DFT results

orthorhombic Zn3Pt2Pd3 (Immm) was studied in r2SCAN, where its formation energy equals -0.46 eV/atom.
KMg(NH)(NH2) (Pnma) was studied in r2SCAN, where its field gradient Vzz (K) equals -2.06 ×10²¹ V/m², its field gradient's asymmetry (K) equals 0.84, its quadrupole coupling size (K) equals 3.01 MHz, its highest NQR line (K) equals 1.67 MHz, its field gradient Vzz (Mg) equals 1.27 ×10²¹ V/m² and its field gradient's asymmetry (Mg) equals 0.46.
Within r2SCAN, the (001) surface of Co5Al4Si (P4/mmm) (ending in half a plane of Si over Co) is found to have a moment within spheres of topmost atoms (Co) of 0.09 μB.
monoclinic K2CaMg5Si8O24H2 (C2) was studied in r2SCAN, where its mean Bader basin volume (K) equals 17.8 Å³, its mean Bader basin volume (Ca) equals 12.2 Å³, its mean Bader basin volume (Mg) equals 4.6 Å³, its mean Bader basin volume (H) equals 3.0 Å³, its mean Bader basin volume (Si) equals 2.8 Å³ and its mean Bader basin volume (O) equals 15.4 Å³.
orthorhombic La3Sb2Te (Immm) was studied in r2SCAN+rVV10, where its electrons per atom (filled shells, La 5d) equals 2.0, its electrons per atom (filled shells, La 4f) equals 0.2, its band centre from the Fermi level (filled shells, La 4f) equals -2.00 eV, its electrons per atom (filled shells, Sb 5s) equals 1.5, its band centre from the Fermi level (filled shells, Sb 5s) equals -9.18 eV and its electrons per atom (filled shells, Sb 5p) equals 3.7.
hexagonal Ba7H12At2 (P-6) was studied in HSE06, where its calculated least direct gap equals 4.08 eV, its calculated band gap with spin-orbit coupling equals 3.57 eV and its calculated least direct gap with spin-orbit coupling equals 3.75 eV.
hexagonal GaIn2Sr3Ba3 (P-62m) was studied in r2SCAN, where its calculated band gap equals 0.00 eV.
orthorhombic PdNiLa (Immm) was studied in r2SCAN, where its plasma frequency equals 2.72 eV, its rms Fermi velocity equals 2.98 ×10⁵ m/s, its resistivity times mean free path equals 23.1 ×10⁻¹⁶ Ω m², its lowest plasma frequency equals 2.58 eV, its highest plasma frequency equals 2.96 eV and its resistivity times mean free path along best axis equals 18.0 ×10⁻¹⁶ Ω m².
Within r2SCAN, orthorhombic Ni2MnMg2 (Immm) is found to have an interband ε2 (3 eV) of 14 and an interband ε2 (5 eV) of 4.6.
orthorhombic RhCr (Cmmm) was studied in r2SCAN, where its mean field temperature equals 1660 K, its Curie Weiss temperature equals -1580 K and its magnon bandwidth equals 374 meV.
Within r2SCAN with HSE06 band edges, Co replacing Cu in tetragonal CuCaN (P42/mmc) (remark: further charges may be stable) is found to have a unpaired electrons (charge +1) of 3 and a unpaired electrons (charge 0) of 2.
Within r2SCAN+rVV10, monoclinic UTl2GeSe4 (P2/m) is found to have a field gradient Vzz (Ge) of 1.79 ×10²¹ V/m², a field gradient's asymmetry (Ge) of 0.63, a quadrupole coupling size (Ge) of 8.49 MHz and a highest NQR line (Ge) of 1.37 MHz.
orthorhombic Pd2YbSi (Pnma) was studied in r2SCAN, where its site moments (Yb) equals 0.36 μB.
Fd-3m SrPd2(110) on P-62m CaP(10-10) was studied in r2SCAN+rVV10 with HSE06 band edges (remark: this method failed a lab check: a barrier's change between two metals on one substrate), where its electron barrier equals 0.69 eV and its hole barrier equals 0.34 eV.
ErV2Ga4 (I4/mmm) was studied in r2SCAN, where its resistivity times mean free path along worst axis equals 42.2 ×10⁻¹⁶ Ω m².
orthorhombic N (Immm) was studied in LDA (remark: doubtful: it relaxed to a cell whose proportions differ from the given one's by over 8%), where its calculated band gap equals 6.14 eV. Experiment gives N2 (Pa-3) an optical gap of 8.5 eV (film, 6 K, VUV absorption).